Hf3N4V (space group Pmm2)
functional: PBEsol+DMFT
electronic heat capacity coefficient γ: 12.696 mJ/(mol K²)

O2ZnZr4 (space group Cmcm)
functional: r2SCAN meta-GGA
energy above hull: 83 meV/atom
cohesive energy: 5.97 eV/atom
states at Fermi level: 0.40 per eV per atom
unenhanced Sommerfeld coefficient: 6.58 mJ/(mol K²)
density: 7.10 g/cm³

CaAg3Ga2 (space group Cmmm)
functional: r2SCAN meta-GGA
energy above hull: 47 meV/atom
cohesive energy: 2.98 eV/atom
states at Fermi level: 0.33 per eV per atom
unenhanced Sommerfeld coefficient: 4.74 mJ/(mol K²)
density: 7.15 g/cm³

PtHfO4 (space group Pmn21)
functional: r2SCAN, quasi-harmonic to first order, at constant pressure, with the electrons' part, if any
heat capacity at constant pressure at 300 K by r2SCAN: 111.0 J/(mol K)

MoNbW6 (space group P4/mmm)
functional: r2SCAN meta-GGA
energy above hull: 9 meV/atom
cohesive energy: 7.52 eV/atom
states at Fermi level: 0.35 per eV per atom
unenhanced Sommerfeld coefficient: 6.48 mJ/(mol K²)
density: 16.66 g/cm³
formation energy with spin-orbit coupling: -0.029 eV/atom

Cu2LaO4 (space group C2/c)
functional: r2SCAN meta-GGA
vibrational entropy (50 K): 8.4 J/(mol K)
vibrational entropy (100 K): 35.0 J/(mol K)
vibrational entropy (200 K): 93.8 J/(mol K)
vibrational entropy (298 K): 144.2 J/(mol K)
vibrational entropy (600 K): 252.0 J/(mol K)
vibrational entropy (1000 K): 337.4 J/(mol K)

In2Mg6N (space group P4/mmm)
functional: r2SCAN meta-GGA
energy above hull: 36 meV/atom
cohesive energy: 2.52 eV/atom
states at Fermi level: 0.29 per eV per atom
unenhanced Sommerfeld coefficient: 6.30 mJ/(mol K²)
density: 3.78 g/cm³

iron(II) oxide (FeO) (space group C2/c)
functional: r2SCAN+U
vibrational entropy (50 K): 1.8 J/(mol K)
vibrational entropy (100 K): 9.6 J/(mol K)
vibrational entropy (200 K): 28.2 J/(mol K)
vibrational entropy (298 K): 43.6 J/(mol K)
vibrational entropy (600 K): 75.4 J/(mol K)
vibrational entropy (1000 K): 100.0 J/(mol K)
lab value: FeO (cubic, Fm-3m): standard entropy = 61 J/(mol K)

super-Cmcm indium antimonide (InSb)
functional: r2SCAN+rVV10
vibrational entropy (50 K): 21.8 J/(mol K)
vibrational entropy (100 K): 48.0 J/(mol K)
vibrational entropy (200 K): 80.0 J/(mol K)
vibrational entropy (298 K): 99.4 J/(mol K)
vibrational entropy (600 K): 134.0 J/(mol K)
vibrational entropy (1000 K): 159.4 J/(mol K)
lab value: InSb (F-43m): standard entropy = 86.2 J/(mol K) (298.15 K, evaluated compilation)

amorphous molybdenum-titanium-aluminum-niobium (58 at.% Mo, 16 at.% Ti, 14 at.% Al and 12 at.% Nb)
functional: r2SCAN meta-GGA
remark: a learned potential made the glass; some cells are partly ordered
states at Fermi level: 0.79 per eV per atom
bare Sommerfeld coefficient: 2.3 ×10⁻⁴ k_B/K per atom

NiSn with 2 of 10 Ni atoms replaced by Fe
functional: r2SCAN meta-GGA
volume change on forming from the elements: -9.39 %
heat of formation: -0.1790 eV/atom
energy above competing phases: 0.0472 eV/atom

LaRhSn (space group P-62m)
functional: r2SCAN meta-GGA
energy above hull: 0.0 meV/atom
cohesive energy: 5.15 eV/atom
states at Fermi level: 0.83 per eV per atom
unenhanced Sommerfeld coefficient: 5.88 mJ/(mol K²)
density: 8.66 g/cm³
formation energy with spin-orbit coupling: -0.936 eV/atom
lab value: Sommerfeld coefficient = 8.79 mJ/(mol K²) (ZrNiAl type, single crystal, fit over 2-15 K, specific heat)